First-principles data

| Compound | Symmetry | Case | Theory | Remark | Result | measured |
|---|---|---|---|---|---|---|
| hexagonal Nb3TeI7 | P6_3mc, No. 186 | - | r²SCAN+rVV10 | - | ratio of bulk modulus to shear modulus 1.58; longitudinal acoustic velocity 2.92 km/s; transverse elastic wave velocity vt 1.71 km/s; mean acoustic wave velocity 1.90 km/s; Debye temperature θD 177 K; minimum lattice thermal conductivity 0.35 W m-1 K-1 | - |
| PtAlCrO6 | P42nm | - | HSE06 | - | calculated spin-resolved band gap (one channel) 3.15 eV | - |
| tetragonal Ti4RhPd intermetallic | P4/mmm, No. 123 | neutral titanium vacancy (next to 1 Pd, 4 Rh and 9 Ti), supercell of 54 atoms | PBEsol | - | DOS near EF (about ±0.4 eV) 0.819 states/eV per atom | - |
| tetragonal vanadium sulfide (V5S4) | I4/m, No. 87 | Mn as a dilute alloying solute | r²SCAN | it replaces V | E_sol at the solubility limit 0.97 eV; volume difference relative to the pure host 2.9 Å³ per solute atom; magnetic moment m of the solute 3.4 μ_B | - |
| orthorhombic Ba3CaPb2 intermetallic | Ibam, No. 72 | - | r²SCAN | - | zz component of the Ca electric-field-gradient tensor in its principal axis system -0.45 ×10²¹ V/m²; asymmetry parameter η of the Ca EFG tensor 0.47; abs(CQ) for Ca 0.445 MHz; highest NQR transition frequency for Ca 0.093 MHz; zz component of the Pb electric-field-gradient tensor in its principal axis system 10.2 ×10²¹ V/m²; asymmetry parameter η of the Pb EFG tensor 0.17 | - |
| C4H13Cl2N5O2 | C2/c | - | r²SCAN+rVV10 | - | nitrogen 2p occupation number per atom 3.6; occupied N 2p band center relative to the valence band maximum -5.72 eV; chlorine 3p occupation number per atom 5.7; occupied Cl 3p band center relative to the valence band maximum -1.26 eV | - |
| marcasite-type NiSe2 | - | - | r²SCAN | - | one-dimensional r.m.s. amplitude of vibration of nickel atoms at 298 K 0.086 angstrom; one-dimensional r.m.s. amplitude of vibration of selenium atoms at 298 K 0.079 angstrom | - |
| rhombohedral niobium molybdenum boride (Nb3Mo2B12) | R-3m, No. 166 | spin-orbit: if heavy | isotropic Eliashberg theory in r²SCAN | - | isotropic Eliashberg Tc 3.2 K | - |
| orthorhombic barium copper scandium telluride (BaCuScTe3) | Cmcm, No. 63 | positive charge carriers (holes) | HSE06 + SOC | - | maximum power factor per unit relaxation time (PF/τ) at room temperature 3.2 ×10¹⁰ W/(m K² s); maximum power factor per unit relaxation time (PF/τ) at 600 K 11 ×10¹⁰ W/(m K² s); maximum power factor per unit relaxation time (PF/τ) at 900 K 20 ×10¹⁰ W/(m K² s) | - |
| hexagonal YZr2Cu6 intermetallic | P6/mmm, No. 191 | - | r²SCAN | - | Y-4d N(EF) per eV per Y atom 1.04; Zr-4d N(EF) per eV per Zr atom 1.41; Cu-3d N(EF) per eV per Cu atom 0.10 | - |
| SrCaSn2 | P4/mmm | - | r²SCAN | - | calculated band gap with SOC 0.00 eV | - |
| orthorhombic TiNb3Ni12 intermetallic | Pmm2, No. 25 | - | r²SCAN | - | theoretical density 8.99 g/cm3; energy relative to competing phases 16 meV per atom; cohesive energy per atom 5.30 eV/atom; density of states at the Fermi energy 0.68 per eV per atom | - |
| monoclinic Na4CoTeO6 | P2/c, No. 13 | - | r²SCAN+U | - | VBM offset between the two spin channels 0.04 eV; opposite-spin CBM relative to the overall CBM 0.07 eV | - |
| hexagonal zirconium cobalt arsenide (ZrCo6As4) | P-6m2, No. 187 | - | r²SCAN | - | worst-axis resistivity scaling figure of merit ρ0 × λ 74.0 ×10⁻¹⁶ Ω m² | - |
| trigonal cesium bismuth molybdenum oxide (CsBiMo2O8) | P-3, No. 147 | - | r²SCAN | - | cesium 5p occupation number per atom 6.0; occupied Cs 5p band center relative to the valence band maximum -5.94 eV; bismuth 6s occupation number per atom 1.8; occupied Bi 6s band center relative to the valence band maximum -7.27 eV; bismuth 6p occupation number per atom 1.1; occupied Bi 6p band center relative to the valence band maximum -4.14 eV | - |
| Mn6GaGe | P-6m2 | - | LDA | - | DOS near EF (about ±0.2 eV) 1.699 states/eV per atom; spin polarization around the Fermi energy -16.50 %; largest single-site spin moment (m_max) 2.357 μ_B | - |
| Cr(110)–polar orthorhombic hafnia-structured HfO2(100) interface | - | - | r²SCAN+rVV10 with HSE06 band edges | - | n-type SBH 1.84 eV | - |
| trigonal zirconium molybdenum nitride (ZrMoN2) | P3m1, No. 156 | - | PBEsol | - | cell volume per atom 10.8 Å3/atom | - |
| monoclinic Bi2Sb4Se4Te5 | Cm, No. 8 | two-dimensional structure, number of layers: 2 | rVV10 | - | cleavage energy 0.43 J/m² | - |
| a-Si-Y-Mg-Al-O-N (cation ratio Si:Y:Mg:Al = 51:19:18:12, N/(N+O) = 0.18) | - | - | r²SCAN+rVV10 | a learned potential made the glass | density (d) 3.331 g/cm3; E-modulus 113 GPa; mean number of nearest neighbours around a cation 4.65; avg. bond length 1.927 angstrom; ΔEf -2.81 eV/atom | - |
| CsSb | P212121 | - | r²SCAN+rVV10 | - | E_hull 0.0 meV per atom; cohesive energy per atom 2.41 eV/atom; theoretical density 4.57 g/cm3; energy of formation including the spin-orbit interaction -0.624 eV/atom | density 4.58 g/cm³ (X-ray) |
| trigonal lithium hafnium fluoride (Li2HfF6) | P-31m, No. 162 | sulfur incorporated on the fluorine sublattice, in the growth limit that most favours this defect | r²SCAN with HSE06 band edges | further charges may be stable | defect formation energy of the +3 charge state for EF at the valence band edge -7.17 eV; defect formation energy of the +2 charge state for EF at the valence band edge -4.33 eV; defect formation energy of the +1 charge state for EF at the valence band edge -1.12 eV; defect formation energy of the 0 charge state for EF at the valence band edge 2.96 eV; defect formation energy of the -1 charge state for EF at the valence band edge 8.17 eV | - |
| hexagonal Hf3PdCu2Al3 intermetallic | P-62m, No. 189 | - | r²SCAN | - | R at λ = 450 nm 50 %; R at λ = 550 nm 50 %; R at λ = 633 nm 52 %; R at λ = 650 nm 52 % | - |
| orthorhombic lithium tantalum nitride (Li4TaN3) | Ibca, No. 73 | calculated at 300 K | r²SCAN | - | median phonon mean free path for heat conduction 52 nm; median group velocity vg of the heat carriers 3.3 km/s; median heat-carrier lifetime 15 ps | - |
| Mg7Al | I4/mmm | neutral Mg vacancy (next to 12 Mg), 40-atom cell, Al-rich | HSE06 | doubtful: it includes the strain energy of another functional's geometry | defect formation energy 0.72 eV | - |
| 1T-SnSe2 | - | - | LDA | - | cell volume per atom 24.6 Å3/atom | volume 25.73 Å³/atom (diffraction) |
| tetragonal Ti2MoPt intermetallic | P4/mmm, No. 123 | - | LDA | - | DOS near EF (about ±0.2 eV) 0.677 states/eV per atom | - |
| rhombohedral barium zirconium fluoride (BaZrF6) | R-3, No. 148 | - | r²SCAN | - | electron effective mass mn* (density of states) 9.6 m_e; 300 K effective density of conduction-band states NC 7.5e+20 cm^-3; energy separation between the two lowest conduction bands 0.00 eV; effective mass of holes 11 m_e; hole density-of-states effective mass 20 m_e; effective DOS Nv (T = 300 K) 2.3e+21 cm^-3 | - |
| beta-MoSi2 | P6222 | As on Si's site, in the growth that favours it most | r²SCAN with HSE06 band edges | further charges may be stable | defect formation energy of the +1 charge state for EF at the valence band edge 1.12 eV; defect formation energy of the 0 charge state for EF at the valence band edge 1.65 eV | - |
| TiAlN2(001) [rock salt (100)]/Bi2O2Se(103) junction | - | - | r²SCAN+rVV10 | - | shortest interfacial contact distance 1.80 angstrom | - |
| monoclinic yttrium iridium sulfide (Y6IrS5) | C2/m, No. 12 | - | r²SCAN | - | interband part of Im ε(ω) at a photon energy of 0.5 eV 43; interband part of Im ε(ω) at a photon energy of 0.75 eV 27; interband part of Im ε(ω) at a photon energy of 1 eV 19; interband part of Im ε(ω) at a photon energy of 1.25 eV 14; interband part of Im ε(ω) at a photon energy of 1.5 eV 14; interband part of Im ε(ω) at a photon energy of 2 eV 8.8 | - |
| tetragonal zirconium cobalt tin telluride (Zr2Co2SnTe) | I-42d, No. 122 | - | r²SCAN+rVV10 | - | modulus of elasticity in shear 84 GPa; E-modulus 211 GPa | - |